{"formula": "Li2O", "sg": "Fm-3m", "xc": "GGA-PBE", "lowest ω_opt(Γ) (< 0 if imaginary) [1/cm]": 423.9, "directionally averaged linear coefficient of thermal expansion (CTE) at 300 K [ppm/°C]": 21.62, "average Grüneisen parameter at 300 K": 1.440, "isobaric heat capacity at 300 K [J/(mol K)]": 54.93, "third-law entropy at 298.15 K [J/(mol K)]": 38.58, "measured": "linear thermal expansion coefficient = 33.6 10⁻⁶/K (300 to 1280 K, mean linear coefficient), heat capacity = 13 cal/(mol K) (298 K), standard entropy = 37.6 J/(mol K) (cubic, 298.15 K)"}
{"formula": "CdSc2Se4", "sg": "I-4", "xc": "PET-OMAD-S (machine-learned potential)", "lowest ω_opt(Γ) (< 0 if imaginary) [1/cm]": 49.42, "directionally averaged linear coefficient of thermal expansion (CTE) at 300 K [ppm/°C]": -4.612, "average Grüneisen parameter at 300 K": -0.225, "isobaric heat capacity at 300 K [J/(mol K)]": 165.06, "third-law entropy at 298.15 K [J/(mol K)]": 285.74}
{"formula": "CuAu-ordered Al0.5Ga0.5As", "sg": "P-4m2", "xc": "GGA-PBEsol", "lowest ω_opt(Γ) (< 0 if imaginary) [1/cm]": 83.26, "directionally averaged linear coefficient of thermal expansion (CTE) at 300 K [ppm/°C]": 4.875, "average Grüneisen parameter at 300 K": 0.627, "isobaric heat capacity at 300 K [J/(mol K)]": 45.46, "third-law entropy at 298.15 K [J/(mol K)]": 60.98}
{"formula": "wurtzite CdS", "case": "at 3 GPa", "xc": "GGA-PBEsol", "lowest ω_opt(Γ) (< 0 if imaginary) [1/cm]": 32.99, "average Grüneisen parameter at 300 K": -0.008, "isobaric heat capacity at 300 K [J/(mol K)]": 45.82, "third-law entropy at 298.15 K [J/(mol K)]": 72.40, "measured": "CdS (P63mc) at ambient pressure: heat capacity = 47.6 J/(mol K) (300 K), standard entropy = 70 J/(mol K) (298 K); CdS (wurtzite, P63mc) at ambient pressure: Grüneisen parameter = -0.8 (low-temperature limit, from thermal expansion)"}
{"formula": "NbFeSb", "sg": "F-43m", "case": "at 6 GPa", "xc": "GGA-PBEsol", "lowest ω_opt(Γ) (< 0 if imaginary) [1/cm]": 224.1, "directionally averaged linear coefficient of thermal expansion (CTE) at 300 K [ppm/°C]": 5.594, "average Grüneisen parameter at 300 K": 1.556, "isobaric heat capacity at 300 K [J/(mol K)]": 68.34, "third-law entropy at 298.15 K [J/(mol K)]": 80.22, "measured": "NbFeSb (F-43m) at ambient pressure: linear thermal expansion coefficient = 8 10⁻⁶/K (powder, 300 to 1073 K, high-temperature XRD in He)"}
{"formula": "PdS", "sg": "P42/mmc", "xc": "GGA-PBE", "lowest ω_opt(Γ) (< 0 if imaginary) [1/cm]": 108.0, "directionally averaged linear coefficient of thermal expansion (CTE) at 300 K [ppm/°C]": 5.412, "linear thermal expansion coefficient perpendicular to the c axis at 300 K [ppm/°C]": 4.480, "αc at 300 K [ppm/°C]": 7.277, "average Grüneisen parameter at 300 K": 0.791, "isobaric heat capacity at 300 K [J/(mol K)]": 44.50, "measured": "PdS (P42/m): heat capacity = 43.64 J/(mol K) (298.15 K, adiabatic)"}
{"formula": "wurtzite GaP", "sg": "P63mc", "xc": "PET-OMAD-S (machine-learned potential)", "lowest ω_opt(Γ) (< 0 if imaginary) [1/cm]": 69.22, "directionally averaged linear coefficient of thermal expansion (CTE) at 300 K [ppm/°C]": 6.151, "linear thermal expansion coefficient perpendicular to the c axis at 300 K [ppm/°C]": 6.317, "αc at 300 K [ppm/°C]": 5.821, "average Grüneisen parameter at 300 K": 0.789, "isobaric heat capacity at 300 K [J/(mol K)]": 44.14, "measured": "GaP (F-43m): linear thermal expansion coefficient = 4.65 10⁻⁶/K (295 K), Grüneisen parameter = 0.76 (high-temperature value, thermal expansion), heat capacity = 44.11 J/(mol K) (298.15 K); GaP (zincblende, F-43m): linear thermal expansion coefficient = 5.3 10⁻⁶/K (300 K), linear thermal expansion coefficient = 5.3 10⁻⁶/K (single crystal, 300 K, n-type, 1-8e16 cm-3)"}
{"formula": "ordered In0.5Al0.5N", "sg": "I-42d", "xc": "GGA-PBEsol", "lowest ω_opt(Γ) (< 0 if imaginary) [1/cm]": 146.0, "directionally averaged linear coefficient of thermal expansion (CTE) at 300 K [ppm/°C]": 3.418, "average Grüneisen parameter at 300 K": 0.748, "isobaric heat capacity at 300 K [J/(mol K)]": 35.10, "third-law entropy at 298.15 K [J/(mol K)]": 33.02}
{"formula": "ordered Cd0.5Zn0.5Se", "sg": "P3m1", "xc": "PET-OMAD-S (machine-learned potential)", "lowest ω_opt(Γ) (< 0 if imaginary) [1/cm]": 41.24, "directionally averaged linear coefficient of thermal expansion (CTE) at 300 K [ppm/°C]": 6.847, "linear thermal expansion coefficient perpendicular to the c axis at 300 K [ppm/°C]": 11.13, "αc at 300 K [ppm/°C]": -1.715, "average Grüneisen parameter at 300 K": 0.715, "isobaric heat capacity at 300 K [J/(mol K)]": 48.02}
{"formula": "L12 ZrIr3", "sg": "Pm-3m", "xc": "PET-OMAD-S (machine-learned potential)", "lowest ω_opt(Γ) (< 0 if imaginary) [1/cm]": 137.8, "directionally averaged linear coefficient of thermal expansion (CTE) at 300 K [ppm/°C]": 7.088, "average Grüneisen parameter at 300 K": 2.143, "isobaric heat capacity at 300 K [J/(mol K)]": 96.64, "third-law entropy at 298.15 K [J/(mol K)]": 139.60}
{"formula": "pyrite PtP2", "xc": "GGA-PBEsol", "lowest ω_opt(Γ) (< 0 if imaginary) [1/cm]": 126.3, "directionally averaged linear coefficient of thermal expansion (CTE) at 300 K [ppm/°C]": 4.945, "average Grüneisen parameter at 300 K": 1.311, "isobaric heat capacity at 300 K [J/(mol K)]": 62.31, "third-law entropy at 298.15 K [J/(mol K)]": 63.18}
{"formula": "AlB2-type HfB2", "xc": "PET-OMAD-S (machine-learned potential)", "lowest ω_opt(Γ) (< 0 if imaginary) [1/cm]": 417.6, "directionally averaged linear coefficient of thermal expansion (CTE) at 300 K [ppm/°C]": 5.122, "linear thermal expansion coefficient perpendicular to the c axis at 300 K [ppm/°C]": 3.021, "αc at 300 K [ppm/°C]": 9.325, "average Grüneisen parameter at 300 K": 1.210, "isobaric heat capacity at 300 K [J/(mol K)]": 50.58, "measured": "linear thermal expansion coefficient = 5.7 10⁻⁶/K, linear thermal expansion coefficient = 5.2 10⁻⁶/K (in the basal plane, 300 K, high-temperature X-ray powder diffraction), linear thermal expansion coefficient = 6.81 10⁻⁶/K (polycrystal, along c, 298 to 1023 K, high-temperature X-ray diffraction), heat capacity = 11.89 cal/(mol K) (293 K)"}
{"formula": "calcite-type ScBO3", "xc": "GGA-PBEsol", "lowest ω_opt(Γ) (< 0 if imaginary) [1/cm]": 175.2, "directionally averaged linear coefficient of thermal expansion (CTE) at 300 K [ppm/°C]": 4.694, "average Grüneisen parameter at 300 K": 0.880, "isobaric heat capacity at 300 K [J/(mol K)]": 80.00, "third-law entropy at 298.15 K [J/(mol K)]": 69.30, "measured": "linear thermal expansion coefficient = 1.24 10⁻⁶/K (calcite type, in the basal plane, 298 K)"}
{"formula": "CuAu-I ordered In0.5Ga0.5As", "sg": "P-4m2", "xc": "GGA-PBEsol", "lowest ω_opt(Γ) (< 0 if imaginary) [1/cm]": 57.35, "directionally averaged linear coefficient of thermal expansion (CTE) at 300 K [ppm/°C]": 5.693, "average Grüneisen parameter at 300 K": 0.678, "isobaric heat capacity at 300 K [J/(mol K)]": 47.30, "third-law entropy at 298.15 K [J/(mol K)]": 72.82}
{"formula": "SrI2", "sg": "Fm-3m", "xc": "GGA-PBEsol", "lowest ω_opt(Γ) (< 0 if imaginary) [1/cm]": 83.20, "directionally averaged linear coefficient of thermal expansion (CTE) at 300 K [ppm/°C]": 27.22, "average Grüneisen parameter at 300 K": 2.045, "isobaric heat capacity at 300 K [J/(mol K)]": 77.73, "third-law entropy at 298.15 K [J/(mol K)]": 160.62, "measured": "SrI2 (Pbca): heat capacity = 18.63 cal/(mol K) (298.15 K), standard entropy = 164 J/(mol K) (298.15 K)"}
{"formula": "ScAg2", "sg": "I4/mmm", "xc": "GGA-PBEsol", "lowest ω_opt(Γ) (< 0 if imaginary) [1/cm]": 129.9, "directionally averaged linear coefficient of thermal expansion (CTE) at 300 K [ppm/°C]": 13.46, "linear thermal expansion coefficient perpendicular to the c axis at 300 K [ppm/°C]": 12.88, "αc at 300 K [ppm/°C]": 14.61, "average Grüneisen parameter at 300 K": 1.888, "isobaric heat capacity at 300 K [J/(mol K)]": 74.16}